{"compound": "tetragonal Al7GaSr2", "space_group": "P-4m2", "system": "V_Al[0] defect (site 4 of 5), 40-atom supercell, referenced to the pure elements", "method": "PBEsol", "remark": "doubtful", "defect formation enthalpy ΔH_f [eV]": 0.9}
{"compound": "monoclinic TiHf3Si4", "space_group": "Pm", "method": "r2SCAN", "shear modulus [GPa]": 102, "Young's modulus of elasticity [GPa]": 252, "Poisson's ratio": 0.23, "mass per unit volume [g/cc]": 8.79, "K [GPa]": 157, "elastic anisotropy (universal index)": 0.37}
{"compound": "rhombohedral Pb2SeI2", "space_group": "R-3m", "method": "HSE06", "calculated band gap E_g [eV]": 1.9}
{"compound": "triclinic Sn4Ge3", "space_group": "P1", "method": "vdW-DF2", "density of states N(E) averaged over approximately E_F ± 0.4 eV [states/eV per atom]": 0.126}
{"compound": "tetragonal AuCuCs2H6", "space_group": "I4/mmm", "method": "r2SCAN", "Cu quadrupolar coupling constant C_Q (absolute value) [MHz]": 88.1, "highest nuclear quadrupole resonance frequency of copper [MHz]": 44.1}
{"compound": "In2Ga4O9", "space_group": "P-3c1", "method": "HSE06", "calculated band gap E_g [eV]": 3.8}
{"compound": "ScAu", "space_group": "Pm-3m", "method": "optB88-vdW", "lattice parameter a [Å]": 3.391, "lab value": "a = 3.369 Å (experimental lattice constant quoted from earlier work)"}
{"compound": "trigonal Zn3MgSc2", "space_group": "P-3m1", "method": "linear response in r²SCAN", "electron-phonon coupling parameter λ_el-ph": 0.33}
{"compound": "orthorhombic Al5Ru6Mo", "space_group": "Cmmm", "method": "r2SCAN", "Re(ε) at 633 nm": 13, "ε″(633 nm)": 18}
{"compound": "rhombohedral TiFeBiSrO6", "space_group": "R3", "method": "r²SCAN+U", "first moment of the normalized strontium partial phonon density of states [cm⁻¹]": 132, "first moment of the normalized bismuth partial phonon density of states [cm⁻¹]": 99, "first moment of the normalized iron partial phonon density of states [cm⁻¹]": 247, "first moment of the normalized titanium partial phonon density of states [cm⁻¹]": 324, "first moment of the normalized oxygen partial phonon density of states [cm⁻¹]": 392}
{"compound": "cubic AgCuMg2", "space_group": "Fm-3m", "method": "r2SCAN", "Re(ε) at 633 nm": -12, "ε″(633 nm)": 24}
{"compound": "hexagonal Sn2Pd6P", "space_group": "P-62m", "method": "r2SCAN", "plasma energy ħω_p [eV]": 4.16, "RMS Fermi velocity [×10⁵ m/s]": 7.62, "product of resistivity and mean free path [×10⁻¹⁶ Ω m²]": 22.4, "plasma frequency along the direction where it is lowest [eV]": 3.85, "maximum Drude plasma frequency [eV]": 4.31, "product of bulk resistivity and mean free path (ρ_0λ) along the optimal axis [×10⁻¹⁶ Ω m²]": 20.4}
{"compound": "monoclinic Bi2S3O12", "space_group": "C2/c", "method": "r2SCAN", "electron occupation of the 6s subshell per bismuth atom": 1.9, "occupied Bi 6s band center relative to the valence band maximum [eV]": -7.87, "electron occupation of the 6p subshell per bismuth atom": 1.1, "occupied Bi 6p band center relative to the valence band maximum [eV]": -5.28, "electron occupation of the 3p subshell per sulfur atom": 1.2, "occupied S 3p band center relative to the valence band maximum [eV]": -6.10}
{"compound": "trigonal GaScCu2O4", "space_group": "P-3m1", "system": "Sc_Ga defect, in the growth regime where the defect forms most readily", "method": "r²SCAN with HSE06 band edges", "formation energy with the Fermi level at midgap [eV]": 0.01}
{"compound": "AgMnS2", "space_group": "P63/mmc", "method": "r2SCAN", "fractional change in magnetic moment per fractional change in volume": 0.57, "K [GPa]": 56.4}
{"compound": "Ca3Ag3AsP2", "space_group": "P-62m", "method": "r2SCAN", "shear modulus [GPa]": 43.7, "Young's modulus of elasticity [GPa]": 109, "Poisson's ratio": 0.24, "mass per unit volume [g/cc]": 5.25, "K [GPa]": 71.0, "elastic anisotropy (universal index)": 0.03}